- EuPdSi (P213): DFT-r2SCAN highest magnetic moment on any atom 6.80 μB, μ_0M 1.22 T, abs(P(E_F)) 61 %, E(lowest non-FM order) − E(FM) 1 meV per magnetic atom
- NaZnGe (P4/nmm), on the lattice of NaAlGe: DFT-PBEsol electrical resistivity at 300 K 33.9 μΩ cm
- thallium tin sulfide TlSnS (#164): r2SCAN+rVV10 net magnetic moment μ 0.00 μB/atom
- TaW3 intermetallic (#65): LAK E_form -0.04 eV/atom
- sphalerite-type CdTe, under biaxial strain of +1.5% in the (001) plane: WC reciprocal of the direction-averaged inverse hole effective mass 0.121 m_e [experimental value: unstrained CdTe (zincblende, F-43m): hole mass 0.63 m_e (300 K)]
- lithium nickel titanium oxide Li2Ni2TiO5 (#12): DFT-r2SCAN average volume per atom 8.7 A^3/atom
- BiTeI (P-3m1): rev-vdW-DF2 E_form -0.35 eV/atom [experimental value: BiTeI (P3m1): formation enthalpy -82.58 kJ/mol (298 K, EMF data of Aliev and Babanly 2008)]
- TlSrScF6 (F-43m): r2SCAN0 theoretical minimum direct band gap 7.95 eV, mass density 4.40 g/cm³, energy above the lowest-energy combination of other phases 59 meV/atom
- KCoPO4·H2O (#7): r2SCAN+U mass density 3.18 g/cm³, energy above the lowest-energy combination of other phases 1 meV/atom
- CuAu-ordered GaP0.5As0.5, under biaxial strain of +2.25% in the (001) plane, other dimensions fixed: DFT-PBEsol average distance from each atom to its closest neighbor 2.424 angstrom, minimum first-shell coordination distance d_min of Ga 2.410 angstrom, maximum distance from Ga to its first-shell neighbors 2.467 angstrom
- rhombohedral FHoO, ion: Cu, by: interstitial, directions: 1: r2SCAN (on a learned potential's structures, which DFT didn't relax again where its forces were small, with any size correction from that potential's own relaxations) migration energy of interstitial copper 2.27 eV
- cubic fluorite CeO2, at 16 gigapascals: DFT-PBEsol lattice parameter a 5.278 angstrom, mass density 7.773 g/cm³, average distance from each atom to its closest neighbor 2.286 angstrom, average Ce-site bond length (8 nearest neighbors) 2.286 angstrom [experimental value: CeO2 (Fm-3m) at ambient pressure: density 7.3 g/cm³ (approximate); CeO2 (fluorite, Fm-3m) at ambient pressure: a = 5.41 Å (X-ray diffraction)]
- Ba2GeH4 (#42): DFT-HSE06 theoretical bandgap 1.21 eV
- aluminum rhodium oxide AlRhO3 (#160): r2SCAN, of the electrons alone RI 2.388, n_max − n_min 0.520
- potassium phosphide K2P3 (#69): HSEsol E_form -0.46 eV/atom
- zinc-blende AlAs (F-43m), +1% biaxial strain in the (111) plane: DFT-PBE reciprocal of the direction-averaged inverse hole effective mass 0.230 m_e, E_strained − E_unstrained 2.208 meV/atom, average in-plane stress (tensile positive) 1.475 GPa
- ILiSe3 (#173): PBEsol+D3 (remark: doubtful) CBM effective mass 0.59 m_e
- IrCuAl2 intermetallic (#123): DFT-PBEsol lowest ω_opt(Γ) (< 0 if imaginary) 120.9 cm⁻¹, basal-plane resistivity due to electron-phonon scattering at room temperature 12.35 μΩ cm, phonon resistivity ρ_ph parallel to c at room temperature 10.43 μΩ cm, electron-phonon coupling constant λ 0.533, electronic mean free path ℓ at room temperature 16.97 nm
- ordered AlAs0.75Sb0.25 (#121): MS2 theoretical bandgap 1.51 eV
- MoSTe (P-3m1), Br substituting for S, 1 in 8: DFT (LDA) (remark: doubtful: it includes the strain energy of another functional's geometry) substitutional energy 0.81 eV
- ordered LuI1.25Cl1.75 (#5): r2SCAN+rVV10 E_form -2.12 eV/atom
- Ce2Mn2Fe15 intermetallic (#166): DFT-PBE highest magnetic moment on any atom 2.57 μB, μ_0M 1.25 T, abs(P(E_F)) 3 %
- potassium chromium fluoride KCr3F9 (#15): r2SCAN+U E_form -3.00 eV/atom
- marcasite-type As2Ru: DFT-PBEsol S-wave velocity of the polycrystalline material 3.701 km s⁻¹, θ_D from elastic constants 478.4 K